Computed values

CuPtAsSe2 [Cmc2_1] was studied in r2SCAN, where its reflectance (450 nm) equals 42 %, its reflectance (550 nm) equals 45 %, its reflectance (633 nm) equals 47 % and its reflectance (650 nm) equals 48 %.

CoIr2S4 [Fd-3m] was studied in HSE06, where its calculated least direct gap equals 1.58 eV.

Within r2SCAN+D3(BJ)-ATM, Ba3In2O6 [I4/mmm] (-2% biaxial strain parallel to (110)) is found to have a calculated smallest direct gap of 1.916 eV.

Within r2SCAN+rVV10, SrCuPH [P4/nmm] is found to have a least plasma energy over polarisations of 1.18 eV, a ratio of the second-greatest to the greatest of the three principal plasma energies of 1, a share of sunlight that a flat surface absorbs of 60 %, a transmittance of daylight through a film 10 nm thick of 65 %, a plasmonic quality −ε1/ε2 at 1064 nm of 4.13 and a reflectance at 1064 nm of 65 %.

Y4AgSe2S [P2/m] was studied in r2SCAN, where its absorption of a small sphere in water (400 to 700 nm) equals 30 μm²/μm³ and its absorption of a small sphere in water (700 to 1350 nm) equals 9.5 μm²/μm³.

Within r2SCAN, amorphous Ti59Zn41 (remark: a learned potential made the glass) is found to have a density of 5.741 g/cm³, a mean coordination of 12.157, a mean bond length of 2.818 Å and a formation energy of -0.048 eV/atom.

Within r2SCAN, Sr2MgAu4Ga3 [P-4m2] is found to have a volume of 21.9 Å³/atom.

NiRuRhIr [R3m] was studied in r2SCAN, where its Neel temperature equals 137 K, its mean field temperature equals 190 K, its Curie Weiss temperature equals 157 K and its magnon bandwidth equals 226 meV.

Within r2SCAN, Mn3Fe3Ga2 [Pmmm] is found to have a largest atomic moment of 3.41 μB, a magnetisation of 0.00 T, a size of the spin polarisation at Fermi level of 0.00 % and a lead of parallel spins over the best other order of -14 meV per magnetic atom.

chalcopyrite ZnGeAs2 was studied in r2SCANh, where its isotropic shear modulus equals 45.5 GPa, its isotropic Young's modulus equals 113 GPa, its isotropic Poisson's ratio equals 0.239, its elastic constant C11 equals 114 GPa, its elastic constant C12 equals 50.4 GPa and its elastic constant C13 equals 51.7 GPa.

Within optB86b-vdW, GeAs2Se [Pmc2_1] is found to have a barrier to sliding of 4.95 meV/Å².

Within r2SCAN + spin-orbit coupling, AcPSe [I4mm] is found to have a valence spin splitting of 7 meV, a valence spin splitting coefficient α of 0.15 eV Å and a conduction spin splitting of 9 meV.

Within HISS, MgZn3O4 [Cm] is found to have a calculated band gap by HISS of 4.00 eV and a calculated excess of the least direct gap over the band gap by HISS of 0.00 eV. As measured, MgZn3O4 (alloy, P63mc) has a band gap of 3.83 eV (film, optical absorption).

Within r2SCAN, HfNbBi [C2/m] is found to have an electrons per atom (filled shells, Hf 5d) of 2.9, a band centre from the Fermi level (filled shells, Hf 5d) of -1.68 eV, an electrons per atom (filled shells, Nb 4d) of 4.4, a band centre from the Fermi level (filled shells, Nb 4d) of -1.62 eV, an electrons per atom (filled shells, Bi 6s) of 1.7 and a band centre from the Fermi level (filled shells, Bi 6s) of -11.20 eV.

BaAsSe3 [P21/c] was studied in r2SCAN+rVV10, where its isochoric specific heat at 298 K equals 0.265 J/(g K).

Fe3CrV4O16 [C2] was studied in r2SCAN+U, where its shear modulus equals 56 GPa and its Young's modulus equals 149 GPa.